According to r2SCAN meta-GGA, La2TeO6 [P212121] has an energy above the hull (EAH) of 0.0 meV/atom, an E<sub>coh</sub> of 5.76 eV per atom, a mass per unit volume of 6.11 g cm⁻³ and an energy of formation including the spin-orbit interaction of -2.734 eV per atom.

At the r2SCAN meta-GGA level, CaMg<sub>2</sub>AsN [P4/mmm] shows an energy above the hull (EAH) of 92 meV/atom, an E<sub>coh</sub> of 3.63 eV per atom and a mass per unit volume of 3.46 g cm⁻³.

According to r2SCAN meta-GGA, Li<sub>3</sub>TaNb<sub>2</sub>Co<sub>3</sub>Al<sub>3</sub> [Cc] has a formation energy per atom of -0.1 eV per atom.

According to r2SCAN+rVV10, W<sub>2</sub>SeS<sub>3</sub> [Pm] (temperature: 300 K) has a median mean free path of heat-carrying phonons of 220 nm, a median v<sub>g</sub> (heat carriers) of 3.0 km/s and a median relaxation time τ of the heat carriers of 56 ps.

According to r2SCAN with HSE06 band edges, silicon replacing antimony in double perovskite Sr<sub>2</sub>YSbO<sub>6</sub> (remark: further charges may be stable) has a zero-phonon energy for electron capture at a centre of charge 0 of 4.12 eV, a Franck–Condon shift for electron capture at charge 0 of 1.29 eV, an average phonon energy for electron capture in charge state 0 of 62 meV, a lower bound on the Huang–Rhys factor S for electron capture in charge state 0 of 20.7, a classical electron capture barrier ΔE<sub>b</sub> (initial charge 0) of 1.57 eV and a PL peak position for radiative electron capture by the 0 charge state of 2.84 eV.

At the r2SCAN, quasi-harmonic to first order level, MgBe3TiB3P3O18 [P-6c2] shows a thermal expansion coefficient along the c axis at 300 K calculated with r2SCAN of 0.0 ×10⁻⁶ K⁻¹.

According to r2SCAN meta-GGA, ScGa [I4<sub>1</sub>/amd] has an average volume per atom of 20 Å3/atom. As measured, ScGa (Cmcm) has a volume of 19.98 Å³/atom (diffraction).

At the r2SCAN+rVV10 level, K<sub>2</sub>CaTe<sub>2</sub> [Ibam] shows a shear modulus of elasticity of 6 GPa and a Young's modulus E of 16 GPa.

According to r2SCAN meta-GGA, Sr<sub>3</sub>TiRuO<sub>7</sub> [I4mm] has a first-neighbor distance r(Ru–O) of 1.95 Å, a first-neighbor distance r(Ti–O) of 1.95 Å and a first-neighbor distance r(Sr–O) of 2.44 Å.

At the GW (G0W0@r2SCAN) level, nitratine (sodium nitrate) shows a calculated energy band gap of 7.7 eV.

According to r2SCAN meta-GGA, orthorhombic dicalcium stannide (temperature: 600) has a LTC in the direction of easiest heat flow at 600 K from the phonon Boltzmann equation at the r2SCAN level of 0.87 W/(m·K), an isotropic average of the lattice thermal conductivity tensor at 600 K without isotopic disorder (phonon Boltzmann equation, r2SCAN meta-GGA) of 0.79 W/(m·K), a fractional four-phonon contribution to the inverse lifetime of heat-carrying phonons at 600 K from Boltzmann transport theory at the r2SCAN level of 12.0 %, a phonon MFP at 50% of cumulative κ<sub>L</sub> at 600 K from the Boltzmann transport equation with r2SCAN of 6.3 nm, a r2SCAN-BTE κ<sub>l</sub> ∥ a at 600 K of 0.70 W/(m·K) and a κ<sub>L</sub> along b at 600 K (r2SCAN, phonon BTE) of 0.87 W/(m·K).

At the r2SCAN meta-GGA level, Ag<sub>5</sub>SbSe<sub>4</sub> [Cmc2<sub>1</sub>] shows a mean Bader charge on silver atoms of 0.31 e, a mean Bader charge on antimony atoms of 0.93 e and a mean Bader charge on selenium atoms of -0.62 e.

At the r2SCAN meta-GGA level, Sc<sub>4</sub>Pt<sub>3</sub> [R-3m] shows a B<sub>0</sub> of 122 GPa.

At the r2SCAN+rVV10 level, CsNaPtBr6 [P312] shows an energy above the hull (EAH) of 105 meV/atom, an E<sub>coh</sub> of 2.90 eV per atom, a mass per unit volume of 4.11 g cm⁻³ and an energy of formation including the spin-orbit interaction of -1.016 eV per atom.

According to r2SCAN meta-GGA, Sr2RhPtZn [Imm2] has a R at λ = 450 nm of 42 %, a R at λ = 550 nm of 46 %, a R at λ = 633 nm of 47 % and a R at λ = 650 nm of 48 %.

At the r2SCAN+rVV10 level, MgCdTe<sub>2</sub> [R3m] shows a formation energy per atom of -0.8 eV per atom.

According to HSE06 hybrid DFT, a (001)-oriented surface of LaTaON<sub>2</sub> (lanthanum tantalum oxynitride) [Fmmm] (LaN termination above TaON, from the bulk band edges) has a surface ionization potential of 3.1 eV.

According to PBEsol+DMFT, Nb substituting for Ge in Cu2ZnGeTe4 [I-42m] (1 in 5) has a largest long-lived d-shell local moment in the paramagnetic state of 1.105 μ_B and a maximum equal-time d-shell moment of 1.965 μ_B.

At the a switching path (energies and Berry phases in r2SCAN+rVV10) level, NbSI<sub>3</sub> [C2] shows a theoretical polarization switching field of 8.4 MV/cm.

According to r2SCAN+U, MnGa<sub>3</sub>O<sub>6</sub> [P-1] has an average volume per atom of 11 Å3/atom.

At the HSE06 with spin–orbit coupling level, CB electrons in Ba<sub>2</sub>ZnF<sub>6</sub> [Cmce] shows a (S²σ/τ)_max at T = 300 K of 3.2 ×10¹⁰ W/(m K² s), a (S²σ/τ)_max at T = 600 K of 8.6 ×10¹⁰ W/(m K² s) and a (S²σ/τ)_max at T = 900 K of 15 ×10¹⁰ W/(m K² s).

According to r2SCAN meta-GGA, melt-quenched amorphous Si<sub>0.49</sub>Al<sub>0.43</sub>Ta<sub>0.08</sub>O<sub>1.111</sub>N<sub>0.476</sub> (remark: a learned potential made the glass) has a formation energy of -2.361 eV per atom.

At the r2SCAN meta-GGA level, Y2ScZr3N6 [C2/m] shows an average volume per atom of 13 Å3/atom.

According to r2SCAN+U, CoFeTa<sub>4</sub>O<sub>12</sub> [Cmmm] (temperature: 300 K) has a median mean free path of heat-carrying phonons of 23 nm, a median v<sub>g</sub> (heat carriers) of 2.7 km/s and a median relaxation time τ of the heat carriers of 6.9 ps.